Q: What does r²SCAN give for manganese aluminum germanide (space group Amm2, no. 38)?
A: The volume is 16.1 Å³ per atom.
Experimentally, MnAlGe (P4/nmm) has a volume of 15.15 Å³/atom (diffraction).

Task: estimate the rigid-ion Morse (force field) result for Ruddlesden-Popper Ba2ZrO4 (space group I4/mmm) (at 12 GPa).
Answer: volume 15.6 Å³ per atom
Experimentally, Ba2ZrO4 (I4/mmm) at ambient pressure has a volume of 17.16 Å³/atom (diffraction).